When ScAg2Al [P63/mmc] is calculated with DFT-r2SCAN (remark: metallic, and in good metals electrons carry most of the heat), the bulk-to-shear modulus ratio is 2.15, the longitudinal sound velocity vL is 5.01 km s⁻¹, the shear wave velocity is 2.69 km s⁻¹, the average speed of sound is 3.00 km s⁻¹, the Debye temperature (ΘD) is 337 K and the glass limit of κ_lat is 0.82 W/(m K).

When tetragonal La2Ni4SbAs3 [P-4m2] is calculated with DFT-r2SCAN (remark: metallic, and in good metals electrons carry most of the heat), the bulk-to-shear modulus ratio is 2.35, the longitudinal sound velocity vL is 4.81 km s⁻¹, the shear wave velocity is 2.50 km s⁻¹, the average speed of sound is 2.80 km s⁻¹, the Debye temperature (ΘD) is 319 K and the glass limit of κ_lat is 0.80 W/(m K).

We ran DFT-r2SCAN on hexagonal Y3PdZn3Ge2 [P-62m] (remark: metallic, and in good metals electrons carry most of the heat) and found that its bulk-to-shear modulus ratio is 1.82, its longitudinal sound velocity vL is 4.82 km s⁻¹, its shear wave velocity is 2.71 km s⁻¹, its average speed of sound is 3.02 km s⁻¹, its Debye temperature (ΘD) is 333 K and its glass limit of κ_lat is 0.78 W/(m K).

We ran DFT-r2SCAN on Ti6Sn2P [P-62m] (remark: metallic, and in good metals electrons carry most of the heat) and found that its bulk-to-shear modulus ratio is 2.24, its longitudinal sound velocity vL is 5.89 km s⁻¹, its shear wave velocity is 3.11 km s⁻¹, its average speed of sound is 3.48 km s⁻¹, its Debye temperature (ΘD) is 399 K and its glass limit of κ_lat is 1.0 W/(m K).

When tetragonal LaRu4P4 [P4/mmm] is calculated with DFT-r2SCAN (remark: metallic, and in good metals electrons carry most of the heat), the bulk-to-shear modulus ratio is 2.82, the longitudinal sound velocity vL is 5.43 km s⁻¹, the shear wave velocity is 2.67 km s⁻¹, the average speed of sound is 2.99 km s⁻¹, the Debye temperature (ΘD) is 341 K and the glass limit of κ_lat is 0.87 W/(m K).

When rhombohedral Cu3Ti3S8 [R-3m] is calculated with DFT-r2SCAN (remark: metallic, and in good metals electrons carry most of the heat), the bulk-to-shear modulus ratio is 3.38, the longitudinal sound velocity vL is 5.79 km s⁻¹, the shear wave velocity is 2.66 km s⁻¹, the average speed of sound is 3.00 km s⁻¹, the Debye temperature (ΘD) is 343 K and the glass limit of κ_lat is 0.91 W/(m K).

When α-PdSn2 is calculated with DFT-r2SCAN (remark: metallic, and in good metals electrons carry most of the heat), the bulk-to-shear modulus ratio is 3.03, the longitudinal sound velocity vL is 3.90 km s⁻¹, the shear wave velocity is 1.87 km s⁻¹, the average speed of sound is 2.10 km s⁻¹, the Debye temperature (ΘD) is 224 K and the glass limit of κ_lat is 0.54 W/(m K). As measured, it has a Debye temperature of 172.2 K (tetragonal, calorimetric, low-temperature heat capacity).

When Er3CuSnS7 [P63] is calculated with DFT-r2SCAN, the bulk-to-shear modulus ratio is 2.13, the longitudinal sound velocity vL is 4.27 km s⁻¹, the shear wave velocity is 2.29 km s⁻¹, the average speed of sound is 2.56 km s⁻¹, the Debye temperature (ΘD) is 277 K and the glass limit of κ_lat is 0.65 W/(m K).

When MgAl(HPO4)(PO4)·2H2O [P21] is calculated with DFT-r2SCAN, the bulk-to-shear modulus ratio is 1.33, the longitudinal sound velocity vL is 5.95 km s⁻¹, the shear wave velocity is 3.64 km s⁻¹, the average speed of sound is 4.02 km s⁻¹, the Debye temperature (ΘD) is 558 K and the glass limit of κ_lat is 1.6 W/(m K).

When GeSi15 [P1] is calculated with DFT-r2SCAN, the bulk-to-shear modulus ratio is 1.40, the longitudinal sound velocity vL is 8.59 km s⁻¹, the shear wave velocity is 5.19 km s⁻¹, the average speed of sound is 5.74 km s⁻¹, the Debye temperature (ΘD) is 626 K and the glass limit of κ_lat is 1.4 W/(m K).

When SrGa12O19 [P63mc] is calculated with DFT-r2SCAN, the bulk-to-shear modulus ratio is 2.27, the longitudinal sound velocity vL is 6.98 km s⁻¹, the shear wave velocity is 3.67 km s⁻¹, the average speed of sound is 4.11 km s⁻¹, the Debye temperature (ΘD) is 561 K and the glass limit of κ_lat is 1.7 W/(m K).

When FeC4PH12Br4 [F-43m] is calculated with r²SCAN+rVV10, the bulk-to-shear modulus ratio is 1.73, the longitudinal sound velocity vL is 2.56 km s⁻¹, the shear wave velocity is 1.46 km s⁻¹, the average speed of sound is 1.63 km s⁻¹, the Debye temperature (ΘD) is 197 K and the glass limit of κ_lat is 0.50 W/(m K).

When tetragonal Sc4HfAg3 [P4/mmm] is calculated with DFT-r2SCAN (remark: metallic, and in good metals electrons carry most of the heat), the bulk-to-shear modulus ratio is 2.43, the longitudinal sound velocity vL is 4.38 km s⁻¹, the shear wave velocity is 2.26 km s⁻¹, the average speed of sound is 2.53 km s⁻¹, the Debye temperature (ΘD) is 274 K and the glass limit of κ_lat is 0.66 W/(m K).

When KAgF3 [Pnma] is calculated with DFT-r2SCAN, the bulk-to-shear modulus ratio is 3.26, the longitudinal sound velocity vL is 4.09 km s⁻¹, the shear wave velocity is 1.91 km s⁻¹, the average speed of sound is 2.15 km s⁻¹, the Debye temperature (ΘD) is 254 K and the glass limit of κ_lat is 0.69 W/(m K).

We ran DFT-r2SCAN on monoclinic CrPd6Au5 [P2/m] (remark: metallic, and in good metals electrons carry most of the heat) and found that its bulk-to-shear modulus ratio is 4.36, its longitudinal sound velocity vL is 3.86 km s⁻¹, its shear wave velocity is 1.62 km s⁻¹, its average speed of sound is 1.83 km s⁻¹, its Debye temperature (ΘD) is 216 K and its glass limit of κ_lat is 0.62 W/(m K).

When cubic CrMnCoGe [F-43m] is calculated with DFT-r2SCAN (remark: metallic, and in good metals electrons carry most of the heat), the bulk-to-shear modulus ratio is 1.64, the longitudinal sound velocity vL is 5.34 km s⁻¹, the shear wave velocity is 3.10 km s⁻¹, the average speed of sound is 3.44 km s⁻¹, the Debye temperature (ΘD) is 440 K and the glass limit of κ_lat is 1.2 W/(m K).

When trigonal SrCa2Te3 [P-3m1] is calculated with r²SCAN+rVV10, the bulk-to-shear modulus ratio is 1.55, the longitudinal sound velocity vL is 4.05 km s⁻¹, the shear wave velocity is 2.38 km s⁻¹, the average speed of sound is 2.64 km s⁻¹, the Debye temperature (ΘD) is 244 K and the glass limit of κ_lat is 0.47 W/(m K).

When Sc5Ag3 [P4/mmm] is calculated with DFT-r2SCAN (remark: metallic, and in good metals electrons carry most of the heat), the bulk-to-shear modulus ratio is 2.16, the longitudinal sound velocity vL is 4.77 km s⁻¹, the shear wave velocity is 2.55 km s⁻¹, the average speed of sound is 2.85 km s⁻¹, the Debye temperature (ΘD) is 307 K and the glass limit of κ_lat is 0.72 W/(m K).

When tetragonal Mg4FeRh5 [P4/mmm] is calculated with DFT-r2SCAN (remark: metallic, and in good metals electrons carry most of the heat), the bulk-to-shear modulus ratio is 1.90, the longitudinal sound velocity vL is 5.59 km s⁻¹, the shear wave velocity is 3.11 km s⁻¹, the average speed of sound is 3.46 km s⁻¹, the Debye temperature (ΘD) is 423 K and the glass limit of κ_lat is 1.1 W/(m K).

We ran r²SCAN+rVV10 on monoclinic Tl2PbZrS4 [C2/c] and found that its bulk-to-shear modulus ratio is 1.91, its longitudinal sound velocity vL is 3.48 km s⁻¹, its shear wave velocity is 1.93 km s⁻¹, its average speed of sound is 2.15 km s⁻¹, its Debye temperature (ΘD) is 218 K and its glass limit of κ_lat is 0.47 W/(m K).

When Sr2Ni2AsP [P-6m2] is calculated with DFT-r2SCAN (remark: metallic, and in good metals electrons carry most of the heat), the bulk-to-shear modulus ratio is 1.90, the longitudinal sound velocity vL is 5.03 km s⁻¹, the shear wave velocity is 2.80 km s⁻¹, the average speed of sound is 3.11 km s⁻¹, the Debye temperature (ΘD) is 338 K and the glass limit of κ_lat is 0.78 W/(m K).

When MgTiCu4 [P4/mmm] is calculated with DFT-r2SCAN (remark: metallic, and in good metals electrons carry most of the heat), the bulk-to-shear modulus ratio is 3.28, the longitudinal sound velocity vL is 4.91 km s⁻¹, the shear wave velocity is 2.29 km s⁻¹, the average speed of sound is 2.57 km s⁻¹, the Debye temperature (ΘD) is 322 K and the glass limit of κ_lat is 0.93 W/(m K).

We ran DFT-r2SCAN on tetragonal Rh2IrInB [P4/mmm] (remark: metallic, and in good metals electrons carry most of the heat) and found that its bulk-to-shear modulus ratio is 2.23, its longitudinal sound velocity vL is 5.40 km s⁻¹, its shear wave velocity is 2.86 km s⁻¹, its average speed of sound is 3.20 km s⁻¹, its Debye temperature (ΘD) is 395 K and its glass limit of κ_lat is 1.1 W/(m K).

When hexagonal Dy3Ni7B2 [P6_3/mmc] is calculated with DFT-r2SCAN (remark: metallic, and in good metals electrons carry most of the heat), the bulk-to-shear modulus ratio is 2.01, the longitudinal sound velocity vL is 5.06 km s⁻¹, the shear wave velocity is 2.77 km s⁻¹, the average speed of sound is 3.08 km s⁻¹, the Debye temperature (ΘD) is 391 K and the glass limit of κ_lat is 1.1 W/(m K).